DFT results

Fe5Li6O12 [C2, no. 5] by r2SCAN+U -> E above hull 43 meV per atom, D_calc 4.08 g/cc
CdLiKS2 [P3m1, no. 156] by DFT-r2SCAN -> E above hull 10 meV per atom, cohesive energy per atom 3.11 eV atom⁻¹, D_calc 3.17 g/cc
SnGa2Te [I-42d, no. 122] by r2SCAN+rVV10 -> E above hull 41 meV per atom, cohesive energy per atom 3.18 eV atom⁻¹, D_calc 5.43 g/cc, SOC-corrected formation energy -0.163 eV atom⁻¹
TiZnNa2O4 [I-4, no. 82] by DFT-r2SCAN -> E above hull 30 meV per atom, cohesive energy per atom 4.83 eV atom⁻¹, D_calc 3.41 g/cc
TiCuKSe2S [P21/m, no. 11] by DFT-r2SCAN -> E above hull 3 meV per atom, cohesive energy per atom 4.12 eV atom⁻¹, D_calc 4.25 g/cc
Tl2Zn(SeO4)2·6H2O [P21/c] by DFT-r2SCAN -> E above hull 0.0 meV per atom, cohesive energy per atom 3.56 eV atom⁻¹, D_calc 4.06 g/cc, SOC-corrected formation energy -1.015 eV atom⁻¹
SnCeBa2S6 [P21/c, no. 14] by r2SCAN+rVV10 -> E above hull 45 meV per atom, cohesive energy per atom 4.85 eV atom⁻¹, D_calc 4.56 g/cc, SOC-corrected formation energy -1.776 eV atom⁻¹
Mn2K3Br2F5 [I4/mmm, no. 139] by r2SCAN+U -> E above hull 20 meV per atom, D_calc 3.51 g/cc
Zn2SrNa2S4 [C2/m, no. 12] by DFT-r2SCAN -> E above hull 45 meV per atom, cohesive energy per atom 3.46 eV atom⁻¹, D_calc 3.08 g/cc
NaSn2(PO4)3 [R-3] by DFT-r2SCAN -> E above hull 0.0 meV per atom, cohesive energy per atom 5.15 eV atom⁻¹, D_calc 3.80 g/cc, SOC-corrected formation energy -2.266 eV atom⁻¹
pseudowollastonite (CaSiO3) [C2/c, no. 15] by DFT-r2SCAN -> E above hull 17 meV per atom, cohesive energy per atom 6.31 eV atom⁻¹, D_calc 2.92 g/cc; vs experiment: CaSiO3 (wollastonite, triclinic, P-1): density 2.8 g/cm³ (specific gravity)
GaYSe2 [R-3m, no. 166] by r2SCAN+rVV10 -> E above hull 130 meV per atom, cohesive energy per atom 4.60 eV atom⁻¹, D_calc 5.05 g/cc
HfCuNaSe2S [Cmcm, no. 63] by DFT-r2SCAN -> E above hull 13 meV per atom, cohesive energy per atom 4.50 eV atom⁻¹, D_calc 6.04 g/cc, SOC-corrected formation energy -1.273 eV atom⁻¹
BaNiNpO6 [C2] by r2SCAN+U -> E above hull 134 meV per atom, D_calc 6.26 g/cc, SOC-corrected formation energy -2.447 eV atom⁻¹
ZnTl2Br4 [P21/m, no. 11] by r2SCAN+rVV10 -> E above hull 0.0 meV per atom, cohesive energy per atom 2.76 eV atom⁻¹, D_calc 5.95 g/cc, SOC-corrected formation energy -0.945 eV atom⁻¹
Tl2NaK3Cl6 [C2/m, no. 12] by r2SCAN+rVV10 -> E above hull 32 meV per atom, cohesive energy per atom 3.25 eV atom⁻¹, D_calc 3.56 g/cc, SOC-corrected formation energy -1.846 eV atom⁻¹
Bi4Te3Se3 [R3m, no. 160] by r2SCAN+rVV10 -> E above hull 1 meV per atom, cohesive energy per atom 2.95 eV atom⁻¹, D_calc 7.56 g/cc, SOC-corrected formation energy -0.277 eV atom⁻¹
KI [Pm-3m] by r2SCAN+rVV10 -> E above hull 41 meV per atom, cohesive energy per atom 2.84 eV atom⁻¹, D_calc 3.62 g/cc, SOC-corrected formation energy -1.638 eV atom⁻¹; vs experiment: KI (Fm-3m): cohesive energy 125.1 kcal/mol, or 2.712 eV per atom, formation enthalpy -327.9 kJ/mol (compiled standard enthalpy); KI (cubic, Fm-3m): density 3.13 g/cm³ (specific gravity)
K2SrV3F12 [C2/m] by r2SCAN+U -> E above hull 26 meV per atom, D_calc 3.09 g/cc
N2S3O [Cc, no. 9] by r2SCAN+rVV10 -> E above hull 386 meV per atom, cohesive energy per atom 3.51 eV atom⁻¹, D_calc 2.14 g/cc
TlNO3-III by DFT-r2SCAN -> E above hull 0.0 meV per atom, cohesive energy per atom 3.67 eV atom⁻¹, D_calc 5.87 g/cc, SOC-corrected formation energy -0.554 eV atom⁻¹; vs experiment: density 5.56 g/cm³ (294.6 K), formation enthalpy -244 kJ/mol, or -0.506 eV/atom (298 K)
Hg2CsS2Br [Pmmn, no. 59] by r2SCAN+rVV10 -> E above hull 80 meV per atom, cohesive energy per atom 2.42 eV atom⁻¹, D_calc 6.11 g/cc, SOC-corrected formation energy -0.774 eV atom⁻¹
YTbGeBr2 [P3m1, no. 156] by r2SCAN+rVV10 (remark: 4f levels left out) -> E above hull 0.0 meV per atom, D_calc 5.53 g/cc
SnCaP4O12 [C2/c, no. 15] by DFT-r2SCAN -> E above hull 56 meV per atom, cohesive energy per atom 5.32 eV atom⁻¹, D_calc 2.91 g/cc, SOC-corrected formation energy -2.370 eV atom⁻¹